Simulation summary

* Cu [Fm-3m], at 3 GPa: TPSS density of states within about 0.2 eV of the Fermi level 0.290 states/eV per atom, mean Fermi velocity 11.12 10⁵ m/s
* Ti4CN3 [#123], +1% [001] uniaxial strain: PBE density of states within about 0.2 eV of the Fermi level 0.402 states/eV per atom, energy relative to the unstrained cell 1.448 meV/atom, uniaxial stress, positive in tension 4.773 GPa
* HfNi, (001) film, about 10 Å thick: PW91 density of states within about 0.2 eV of the Fermi level 0.806 states/eV per atom
* WNi [#221], constrained to the WMo lattice: r2SCAN density of states within about 0.2 eV of the Fermi level 1.571 states/eV per atom, mean Fermi velocity 2.643 10⁵ m/s, spin polarisation near the Fermi level -10.57 %, largest spin moment on one atom 0.085 μB
* Be [P63/mmc], -1.5% biaxial strain in the (10-10) plane: r2SCAN density of states within about 0.2 eV of the Fermi level 0.057 states/eV per atom, Drude plasma energy (mean over directions) 6.002 eV, resistivity times mean free path, ρλ (mean over directions) 18.50 10⁻¹⁶ Ω m², energy relative to the unstrained cell 4.062 meV/atom, mean in-plane stress, positive in tension -5.516 GPa
* B2 MgSc [#221]: r2SCAN density of states within about 0.2 eV of the Fermi level 1.066 states/eV per atom, Drude plasma energy (mean over directions) 4.521 eV, resistivity times mean free path, ρλ (mean over directions) 10.03 10⁻¹⁶ Ω m²
* Li3Au [Fm-3m], -3% uniaxial strain along [001]: PBEsol density of states within about 0.2 eV of the Fermi level 0.322 states/eV per atom, mean Fermi velocity 7.423 10⁵ m/s, Drude plasma energy (mean over directions) 5.973 eV, Drude plasma energy (in the basal plane) 6.020 eV, Drude plasma energy (along c) 5.878 eV, energy relative to the unstrained cell 0.429 meV/atom
* Ta2RuN3 [#189]: PBEsol density of states within about 0.2 eV of the Fermi level 0.410 states/eV per atom, shear modulus (Hill average) 99.86 GPa, Young's modulus (Hill average) 272.5 GPa, elastic constant C11 448.6 GPa, elastic constant C12 332.6 GPa, elastic constant C13 178.2 GPa
* rutile-type ruthenium oxide: PBEsol density of states within about 0.2 eV of the Fermi level 0.559 states/eV per atom, Drude plasma energy (mean over directions) 3.643 eV, Drude plasma energy (in the basal plane) 3.641 eV, Drude plasma energy (along c) 3.645 eV, resistivity times mean free path, ρλ (mean over directions) 11.74 10⁻¹⁶ Ω m², resistivity times mean free path, ρλ (in the basal plane) 12.04 10⁻¹⁶ Ω m²; vs lab value: plasma energy = 5.22 eV (Drude term of Drude-Lorentz fit, bulk), plasma energy = 3.16 eV (in the basal plane, for light polarised along a, at 10 K and at room temperature, from optical reflectivity, on a single crystal)
* orthorhombic TiNiSi, (010) slab, 5.4 Å thick film: PBEsol density of states within about 0.2 eV of the Fermi level 1.306 states/eV per atom
* TaGa3 [#139]: vdW-DF density of states within about 0.2 eV of the Fermi level 0.253 states/eV per atom
* niobium metal [#229], +1.5% (001) biaxial strain, out-of-plane dimension fixed: LDA density of states within about 0.2 eV of the Fermi level 1.514 states/eV per atom, mean Fermi velocity 5.610 10⁵ m/s, mean in-plane stress, positive in tension 6.095 GPa
* α-titanium, under 10 GPa: PBEsol density of states within about 0.2 eV of the Fermi level 0.993 states/eV per atom, mean Fermi velocity 2.702 10⁵ m/s, shear modulus (Hill average) 45.95 GPa, Young's modulus (Hill average) 125.3 GPa, elastic constant C11 215.3 GPa, elastic constant C12 125.6 GPa; vs lab value: Ti (P63/mmc) at ambient pressure: shear modulus = 44.8 GPa (polycrystal, annealed), C11 = 162.4 GPa (single crystal); Ti (hcp, P63/mmc) at ambient pressure: Young's modulus = 106 GPa, C12 = 92 GPa (single crystal, 298 K)
* LiIrAl2 [#225]: PBEsol density of states within about 0.2 eV of the Fermi level 0.389 states/eV per atom, mean Fermi velocity 7.792 10⁵ m/s, shear modulus (Hill average) 68.17 GPa, Young's modulus (Hill average) 176.9 GPa, elastic constant C11 188.4 GPa, elastic constant C12 124.4 GPa
* Ba [Im-3m]: LDA density of states within about 0.2 eV of the Fermi level 1.279 states/eV per atom, shear modulus (Hill average) 6.57 GPa, Young's modulus (Hill average) 16.19 GPa, elastic constant C11 13.52 GPa, elastic constant C12 8.38 GPa, elastic constant C44 12.06 GPa; vs lab value: shear modulus = 4.8 GPa, Young's modulus = 12.4 GPa (bcc), C11 = 12.6 GPa (single crystal), C12 = 8 GPa (single crystal), C44 = 9.5 GPa (300 K, inelastic neutron scattering)
* SnReS2Se2 [#187]: r2SCAN density of states within about 0.2 eV of the Fermi level 0.504 states/eV per atom